Simulation summary

| formula | symmetry | experiment | functional | remark | result |
|---|---|---|---|---|---|
| Co2AsP | P21/m | - | r²SCAN | - | elastic constant (C11) 328 GPa; elastic constant (C12) 127 GPa; elastic constant (C13) 116 GPa; elastic constant (C22) 298 GPa; elastic constant (C23) 116 GPa; elastic constant (C33) 260 GPa |
| rhombohedral SiP₂S₆ | R3, #146 | - | r2SCAN+rVV10 | - | elastic constant (C15) 1.9 GPa |
| monoclinic AlSe₂ | C2/m, #12 | - | r2SCAN+rVV10 | elastically unstable | elastic constant (C11) 89.1 GPa; elastic constant (C12) 6.3 GPa; elastic constant (C13) 10.6 GPa; elastic constant (C22) 161 GPa; elastic constant (C23) 3.4 GPa; elastic constant (C33) 29.0 GPa |
| monoclinic Ta₂V₃C₄ | C2/m, #12 | - | r²SCAN | - | elastic constant (C44) 163 GPa; elastic constant (C55) 180 GPa; elastic constant (C66) 142 GPa; elastic constant (C15) -1.0 GPa; elastic constant (C25) -6.1 GPa; elastic constant (C35) 62.1 GPa |
| rhombohedral SrCu₂In | R3̄m, #166 | - | r²SCAN | - | elastic constant (C11) 124 GPa; elastic constant (C12) 58.5 GPa; elastic constant (C13) 16.5 GPa; elastic constant (C33) 72.8 GPa; elastic constant (C44) 12.8 GPa; elastic constant (C14) -0.2 GPa |
| cubic EuTiO₃ | Pm3̄m, #221 | C11 = 307.2 GPa (cubic perovskite, single crystal, 288 K, resonant ultrasound spectroscopy), C12 = 107.1 GPa (at 288 K, by resonant ultrasound spectroscopy, on a single crystal), C44 = 116.3 GPa (cubic perovskite, single crystal, 288 K, resonant ultrasound spectroscopy) | r²SCAN | - | elastic constant (C11) 365 GPa; elastic constant (C12) 111 GPa; elastic constant (C44) 107 GPa |
| tetragonal Ti₂MoRh | P4/mmm, #123 | - | r²SCAN | - | elastic constant (C11) 297 GPa; elastic constant (C12) 166 GPa; elastic constant (C13) 129 GPa; elastic constant (C33) 342 GPa; elastic constant (C44) 64.5 GPa; elastic constant (C66) 126 GPa |
| trigonal La₄Ag₃Zn₂ | P3̄m1, #164 | - | r²SCAN | - | elastic constant (C11) 90.1 GPa; elastic constant (C12) 39.8 GPa; elastic constant (C13) 40.3 GPa; elastic constant (C33) 73.6 GPa; elastic constant (C44) 11.5 GPa; elastic constant (C14) -4.0 GPa |
| orthorhombic La₄Au₃Zn | Pmm2, #25 | - | r²SCAN | - | elastic constant (C44) 25.8 GPa; elastic constant (C55) 3.8 GPa; elastic constant (C66) 28.8 GPa |
| orthorhombic SrAg₂GeTe₄ | I222, #23 | - | r2SCAN+rVV10 | - | elastic constant (C11) 82.6 GPa; elastic constant (C12) 34.8 GPa; elastic constant (C13) 26.4 GPa; elastic constant (C22) 37.5 GPa; elastic constant (C23) 23.7 GPa; elastic constant (C33) 39.9 GPa |
| Sc5Rh4Al | P4/mmm | - | r²SCAN | - | elastic constant (C11) 205 GPa; elastic constant (C12) 98.1 GPa; elastic constant (C13) 95.7 GPa; elastic constant (C33) 173 GPa; elastic constant (C44) 61.4 GPa; elastic constant (C66) 65.3 GPa |
| cubic HfTiRuRh | F4̄3m, #216 | - | r²SCAN | - | elastic constant (C11) 248 GPa; elastic constant (C12) 184 GPa; elastic constant (C44) 69.2 GPa |
| orthorhombic Ca₃MgPd₃ | Cmcm, #63 | - | r²SCAN | - | elastic constant (C11) 87.7 GPa; elastic constant (C12) 43.5 GPa; elastic constant (C13) 43.9 GPa; elastic constant (C22) 77.0 GPa; elastic constant (C23) 42.3 GPa; elastic constant (C33) 84.1 GPa |
| Eu3Ga2 | C2/c | - | r²SCAN | - | elastic constant (C46) 1.1 GPa |
| orthorhombic CaLaAu₄ | Imm2, #44 | - | r²SCAN | - | elastic constant (C11) 123 GPa; elastic constant (C12) 45.3 GPa; elastic constant (C13) 116 GPa; elastic constant (C22) 89.6 GPa; elastic constant (C23) 50.3 GPa; elastic constant (C33) 123 GPa |
| TcSO6F | P21/c | - | r2SCAN+rVV10 | - | elastic constant (C11) 25.6 GPa; elastic constant (C12) 6.1 GPa; elastic constant (C13) 6.8 GPa; elastic constant (C22) 27.8 GPa; elastic constant (C23) 12.0 GPa; elastic constant (C33) 43.4 GPa |
| NbW4Mo | C2/m | - | r²SCAN | - | elastic constant (C44) 125 GPa; elastic constant (C55) 132 GPa; elastic constant (C66) 157 GPa; elastic constant (C15) -10.7 GPa; elastic constant (C25) -13.9 GPa; elastic constant (C35) 21.7 GPa |
| monoclinic Hf₂NiP | P2₁/m, #11 | - | r²SCAN | - | elastic constant (C44) 130 GPa; elastic constant (C55) 96.3 GPa; elastic constant (C66) 115 GPa; elastic constant (C15) -5.2 GPa; elastic constant (C25) 4.3 GPa; elastic constant (C35) -13.8 GPa |
| monoclinic BaB₂Se₄ | Cc, #9 | - | r2SCAN+rVV10 | - | elastic constant (C46) -3.4 GPa |
| cubic V₆NiRh | Pm3̄, #200 | - | r²SCAN | - | elastic constant (C11) 406 GPa; elastic constant (C12) 132 GPa; elastic constant (C44) 88.2 GPa |
| orthorhombic Ta₄AlC₂ | Cmcm, #63 | - | r²SCAN | - | elastic constant (C44) 105 GPa; elastic constant (C55) 165 GPa; elastic constant (C66) 193 GPa |
| orthorhombic SrCaPdGa | Amm2, #38 | - | r²SCAN | - | elastic constant (C44) 21.3 GPa; elastic constant (C55) 17.5 GPa; elastic constant (C66) 17.9 GPa |
| ScHf2Al9 | P4/mmm | - | r²SCAN | - | elastic constant (C11) 200 GPa; elastic constant (C12) 60.9 GPa; elastic constant (C13) 60.2 GPa; elastic constant (C33) 198 GPa; elastic constant (C44) 79.4 GPa; elastic constant (C66) 81.1 GPa |
| CoPtO₂ delafossite | - | - | r2SCAN+U | - | elastic constant (C11) 397 GPa; elastic constant (C12) 158 GPa; elastic constant (C13) 150 GPa; elastic constant (C33) 716 GPa; elastic constant (C44) 84.7 GPa; elastic constant (C14) -8.4 GPa |
| β-NaGaO₂ | - | - | r²SCAN | - | elastic constant (C44) 49.8 GPa; elastic constant (C55) 26.3 GPa; elastic constant (C66) 50.5 GPa |
| tetragonal CdZnSe₂ | I4̄2d, #122 | - | r2SCAN+rVV10 and r2SCAN | - | elastic constant (C11) 78.6 GPa; elastic constant (C12) 53.0 GPa; elastic constant (C13) 52.6 GPa; elastic constant (C33) 74.3 GPa; elastic constant (C44) 30.0 GPa; elastic constant (C66) 29.6 GPa |
| stranskiite (CuZn₂(AsO₄)₂) | - | - | r²SCAN | - | elastic constant (C44) 44.0 GPa; elastic constant (C55) 34.7 GPa; elastic constant (C66) 56.2 GPa; elastic constant (C14) -12.8 GPa; elastic constant (C15) 31.5 GPa; elastic constant (C16) -3.8 GPa |
| C3HClS3 | P21/c | - | r2SCAN+rVV10 | - | elastic constant (C44) 5.6 GPa; elastic constant (C55) 3.0 GPa; elastic constant (C66) 8.7 GPa; elastic constant (C15) -0.2 GPa; elastic constant (C25) 1.5 GPa; elastic constant (C35) 2.2 GPa |
| monoclinic AgCuF₃ | C2/m, #12 | - | r²SCAN | - | elastic constant (C44) 24.8 GPa; elastic constant (C55) 6.8 GPa; elastic constant (C66) 7.0 GPa; elastic constant (C15) -14.4 GPa; elastic constant (C25) -6.5 GPa; elastic constant (C35) -15.9 GPa |
| hexagonal Ca₂Mg₆Ge₃ | P6̄2m, #189 | - | r²SCAN | - | elastic constant (C11) 85.5 GPa; elastic constant (C12) 33.0 GPa; elastic constant (C13) 16.9 GPa; elastic constant (C33) 100 GPa; elastic constant (C44) 18.3 GPa |
| BaGeO3 | P-1 | - | r²SCAN | - | elastic constant (C24) 11.2 GPa; elastic constant (C25) -0.5 GPa; elastic constant (C26) 2.3 GPa; elastic constant (C34) 0.1 GPa; elastic constant (C35) 0.7 GPa; elastic constant (C36) -1.5 GPa |
| tetragonal Fe₂Co₅Ir | I4/mmm, #139 | - | r²SCAN | - | elastic constant (C11) 380 GPa; elastic constant (C12) 72.6 GPa; elastic constant (C13) 192 GPa; elastic constant (C33) 282 GPa; elastic constant (C44) 166 GPa; elastic constant (C66) 64.9 GPa |